DFT results

Q: What does PBE0-1/3 give for ilmenite-type LiNbO3 in R-3?
A: The calculated band gap is 7.0 eV.
As measured, LiNbO3 (R3c) has an optical gap of 3.85 eV (optical absorption).

Task: estimate the r2SCAN+U+rVV10 result for LiTi₂I₆ in #2.
Answer: calculated band gap 0.7 eV

Q: What does r2SCAN+rVV10 give for La2CoGaBi in P4/mmm?
A: The wavelength (dip in reflectance) is 510 nm and the reflectance (dip in reflectance) is 48 %.

Q: What does r²SCAN give for Zr₂Zn₃In in #69 (remark: metallic, and in good metals electrons carry most of the heat)?
A: The bulk over shear modulus is 1.50, the longitudinal sound speed is 5.23 km/s, the transverse sound speed is 3.11 km/s, the mean sound speed is 3.44 km/s, the Debye temperature is 389 K and the minimum lattice thermal conductivity is 0.92 W/(m K).

Task: estimate the r²SCAN result for lanarkite-type Pb₂MoO₅.
Answer: gap slope with pressure -125 meV/GPa, calculated gap slope with log volume 4.21 eV, calculated least direct gap slope with log volume 1.59 eV and hydrostatic bulk modulus 33.6 GPa

Task: estimate the HSE06 result for (H3O)2KV3(HF)6F18 in R-3.
Answer: magnetic moment 0.0 μB per atom

Q: What does r²SCAN give for RhPt3Zn4 in P4/mmm (+4.5% shear strain between [100] and [001])?
A: The lowest optical phonon at the zone centre (negative if imaginary) is 69.72 cm⁻¹.

Q: What does r²SCAN give for La₃NiPd₃ in #44?
A: The states at the Fermi level is 0.69 per eV per atom.

Q: What does PET-OMAD-S+D3(BJ) (machine-learned potential) give for In₅GaSe₆ in #8 (+2% (001) biaxial strain)?
A: The energy relative to the unstrained cell is 5.267 meV/atom and the mean in-plane stress, positive in tension is 1.567 GPa.

Q: What does r²SCAN give for half-Heusler TiPtSn?
A: The distance to the next valence band is 0.00 eV.

Task: estimate the r²SCAN result for Y2AgF7 in R-3m.
Answer: electrons per atom (filled shells, Ag 4d) 10, band centre from the valence band top (filled shells, Ag 4d) -0.61 eV, electrons per atom (filled shells, Y 4d) 0.9, band centre from the valence band top (filled shells, Y 4d) -5.18 eV, electrons per atom (filled shells, F 2p) 5.6 and band centre from the valence band top (filled shells, F 2p) -4.30 eV

Q: What does r²SCAN give for HfCuGa in #194?
A: The bulk modulus is 141 GPa.

Q: What does r²SCAN give for Ba₃Sr₂SnS₆ in #5 (remark: doubtful)?
A: The electron effective mass is 0.48 electron masses.

Q: What does r²SCAN give for Co₅GaAl₄ in #123?
A: The magnetic moment is 0.0 μB per atom.

Q: What does r²SCAN give for Hf₂CS in #160?
A: The lattice constant a is 3.360 Å, the lattice constant c is 18.22 Å, the density is 11.22 g/cm³ and the mean distance to the nearest neighbour is 2.372 Å.

Q: What does r²SCAN give for the (001) face of SrB₂O₄ in #60 (O-terminated, with B beneath)?
A: The surface energy is 0.4 J/m².

Task: estimate the r2SCAN+rVV10 and r2SCAN result for Y₂Ag₂Te₃Se in #8.
Answer: strongest Raman line 150 cm-1, strongest Raman line percent of area 34, strongest Raman line efficiency 1800 ×10⁻⁹ per cm per sr, total Raman efficiency 5200 ×10⁻⁹ per cm per sr and mean electronic permittivity 9.41

Q: What does r²SCAN give for brannerite-type CdV2O6 in C2/m?
A: The electron density of states mass is 6.7 m_e, the effective density of conduction states at 300 K is 4.4e+20 per cm³, the distance to the next conduction band is 0.11 eV, the hole mass is 1.3 m_e, the hole density of states mass is 2.5 m_e and the effective density of valence states at 300 K is 1e+20 per cm³.

Task: estimate the r²SCAN result for BiMoO4 in Cmcm.
Answer: formation energy -1.8 eV per atom

Q: What does r²SCAN give for H migration by the interstitial mechanism in BN in F-43m (zinc-blende, charge +1)?
A: The migration barrier (in all three dimensions) is 0.39 eV.

Task: estimate the HSE06 result for the (11-20) surface of Sr6CaSn(BO3)6 in R-3 (ending in O over half a plane of Sr and Sr, from the bulk band edges).
Answer: surface ionization energy 5.2 eV

Task: estimate the r²SCAN result for AgCrIrO₆ in #163.
Answer: plasma frequency 1.33 eV, rms Fermi velocity 1.26 ×10⁵ m/s, resistivity times mean free path 38.5 ×10⁻¹⁶ Ω m², lowest plasma frequency 1.16 eV, highest plasma frequency 1.40 eV and resistivity times mean free path along best axis 35.3 ×10⁻¹⁶ Ω m²

Q: What does strained cells' levels (r2SCAN, without spin-orbit coupling) give for MgHgZn₂Se₄ in #121?
A: The electrons' deformation potential is 4.8 eV.

Q: What does r²SCAN give for Ca₂Ag₃Zn₄Al in #115?
A: The quadrupole coupling size (Al) is 3.85 MHz and the highest NQR line (Al) is 1.15 MHz.